Computed values

- GaPdRuHf (space group I-4m2, #119): DFT-r2SCAN interband ε2 at 3 eV 18, interband ε2 at 5 eV 14
- W3MgK4O12 (space group P-1, #2): DFT-HSE06 theoretical bandgap 6.41 eV
- hafnon (HfSiO4), phosphorus–aluminum complex (P_Si–Al_Si): DFT-HSE06 (remark: Al_Si–P_Si(-4) has rearranged away from the named sites; some electrons of Al_Si–P_Si(-4) may be the host's own; some electrons of P_Si(-5) may be the host's own; P_Si(-5) may not be converged) association energy (EF at the CBM, energy cost of separating the pair) -1.42 eV
- WPtSrO6 (space group P312, #149): DFT-HSE06 theoretical direct band gap 3.48 eV, theoretical fundamental gap including spin–orbit effects 3.14 eV, theoretical direct band gap with SOC 3.14 eV
- Pb8CdB6O18 (space group R-3, #148): DFT-HSE06 theoretical direct band gap 4.13 eV, theoretical fundamental gap including spin–orbit effects 3.94 eV, theoretical direct band gap with SOC 4.02 eV
- Y2Se3 (10-11) (space group R-3c, #167), 5.9 Å thick: DFT-HSE06 theoretical bandgap 2.34 eV
- V2TaC (space group Cmcm, #63): Eliashberg theory (on r2SCAN's linear response, with PBEsol's spin-orbit correction) γ (r2SCAN, with SOC correction if any) 4.14 mJ/(mol K²), r2SCAN superconducting critical temperature from the anisotropic Eliashberg equations with any spin–orbit coupling (SOC) correction applied 0.0 K, electron-phonon coupling strength 0.22, superconducting transition temperature from isotropic Eliashberg theory 0.0 K, λep⟨(ħω)²⟩ in r²SCAN, including any correction for spin–orbit coupling 289 meV², r2SCAN logarithmically averaged phonon energy ħω_log, with the spin-orbit coupling correction if any 29.0 meV
- HfNa2Te3 (space group C2/m, #12): r2SCAN+rVV10 ρ 5.76 g/cc, ΔE vs. competing phases -50 meV/atom, E_coh 3.84 eV atom⁻¹
- Fm-3m HfO2(111) on Pnma GeS(100): r2SCAN+rVV10 interfacial work of separation 0.373 J m-2, shortest distance across the interface 2.95 Å, interface dipole barrier 0.0507 eV
- Ti3PdPt2ZnIn2 (space group Amm2): DFT-r2SCAN Ti spin moment magnitude (with SOC) 0.53 Bohr magnetons
- largely disordered AgY in contact with amorphous Al2O3: r2SCAN with HSE06 band edges (remark: a learned potential made the glass; doubtful) hole Schottky barrier 5.018 eV
- AlAgSe2 (space group P-4m2, #115): DFT-r2SCAN mean atomic volume 24.6 Å³/atom; vs experiment: AlAgSe2 (I-42d): volume = 23.83 Å³/atom (diffraction)
- ZnCdMg2O4 (space group R3m, #160): PET-OMAD-S (machine-learned potential) G_VRH 80.74 GPa, VRH-averaged elastic modulus E 206.2 GPa, elastic tensor component C11 261.9 GPa, elastic tensor component C12 96.22 GPa, elastic tensor component C13 92.85 GPa, elastic tensor component C33 301.4 GPa
- Cu2Ca2AsSb (space group Ama2, #40): PET-OMAD-S (machine-learned potential) G_VRH 39.28 GPa, VRH-averaged elastic modulus E 96.73 GPa, Γ-point frequency of the computational cell's topmost phonon branch 232.7 cm⁻¹, energy per atom referenced to the P-6m2 atomic arrangement -7.774 meV/atom, Poisson's ratio from the Hill-averaged bulk and shear moduli 0.231, longitudinal wave velocity of the polycrystalline aggregate 4.588 km s⁻¹
- Al5Rh2Ti (space group Cm, #8), under uniaxial strain of +1.6% in the [001] direction: DFT-HSE06 N(E) within ~0.2 eV of EF 0.366 states/eV per atom
- ordered Mg0.75Zn0.25O (space group Imm2, #44), at a pressure of 12 GPa: DSH theoretical bandgap 6.35 eV
- PdNiBaGe2 (space group I-4m2, #119): DFT-r2SCAN worst-axis ρ0λ 32.2 ×10⁻¹⁶ Ω m²
- Ba2Si (space group Pnma, #62), vacant barium site (Va_Ba), 4c site (0.02, 0.25, 0.17), most favorable growth conditions for this defect: r2SCAN with HSE06 band edges (remark: further charges may be stable) formation energy (EF = Eg/2) 1.65 eV
- CsPdF3 (space group Pm-3m): DFT-r2SCAN antiferromagnetic ordering temperature 838 K, mean-field critical temperature 1250 K, Curie–Weiss θ -1560 K, spin wave (SW) bandwidth WSW 350 meV, largest spin-wave velocity 120 km s⁻¹
- δ-GaSe (space group P63mc), +1% uniaxial strain along [1-100]: HSE06+D3(BJ) theoretical lowest direct band-gap energy E_dir 1.768 eV; vs experiment: GaSe (P63mc): band gap = 3.5 eV (film, 1 layer, 77 K, scanning tunnelling spectroscopy)
- orthorhombic PtGe (101): DFT-r2SCAN E_surf 1.16 J m-2
- HfCuAg2 (space group P4/nmm): DFT-r2SCAN (remark: the magnetic order is undecided) max. atomic moment 0.13 Bohr magnetons, magnetisation μ0M 0.02 T, magnitude of the spin polarisation of the Fermi-level density of states 3 %
- AlCuHf (space group Imma, #74): DFT-r2SCAN real part of the dielectric constant at a wavelength of 633 nm -5.7, imaginary relative permittivity (2nk) at 633 nm 16
- brownmillerite-type Ca2Al2O5(010) with a cubic Nb3Sn(110) overlayer: r2SCAN+rVV10 shortest distance across the interface 2.02 Å, interface dipole barrier 0.490 eV
- NbBiBa2O6 (space group R-3, #148), hole carriers: r2SCAN + spin-orbit coupling Seebeck coefficient S at T = 300 K and doping concentration 1e+18 cm⁻³ 492 μV/K, Seebeck coefficient S at T = 300 K and doping concentration 1e+19 cm⁻³ 300 μV/K, Seebeck coefficient S at T = 300 K and doping concentration 1e+20 cm⁻³ 131 μV/K, Seebeck coefficient S at T = 300 K and doping concentration 1e+21 cm⁻³ 43 μV/K
- Co3Al2Ge (space group Cmmm): r2SCAN+rVV10 theoretical bandgap 0.00 eV
- CaSiN2 (space group Pbca, #61), interstitial silicon (Si_i), at the defect's most favorable μ limit: r2SCAN with HSE06 band edges E_f(q = +4, EF = E_VBM) -2.99 eV, E_f(q = +1, EF = E_VBM) 3.64 eV, E_f(q = 0, EF = E_VBM) 5.54 eV, E_f(q = -1, EF = E_VBM) 8.16 eV
- Mn2TeS6 (space group C2/m), at 300 K: r2SCAN+rVV10 median group velocity of heat-carrying phonons along the direction of lowest thermal conductivity 1.7 km s⁻¹, κ-weighted median phonon lifetime for transport along the least conductive direction 43 ps
- SrTiF6 (space group R-3): r2SCAN + spin-orbit coupling valence-band spin splitting Δv 0.00 meV, k-linear spin-splitting coefficient of the valence band 0.00 eV Å, spin splitting of the conduction band 0.00 meV, conduction band spin splitting parameter αc 0.00 eV Å
- cubic Sc2O3 (space group Ia-3), N on O's site next to interstitial H: DFT-r2SCAN (remark: N_O–H_i(+5) may not be converged) association energy (N_O^4+ + H_i^1+ → (N_O–H_i)^5+, energy cost of separating the pair) -0.71 eV
- SnCu4Au (space group F-43m, #216), neutral antisite gold on the tin sublattice (Au_Sn), 24-atom host supercell: optB88-vdW N(E) within ~0.4 eV of EF 0.348 states/eV per atom
- YLaCs2Se4 (space group P2/m, #10): DFT-HSE06 theoretical direct band gap 2.73 eV, theoretical fundamental gap including spin–orbit effects 2.59 eV, theoretical direct band gap with SOC 2.59 eV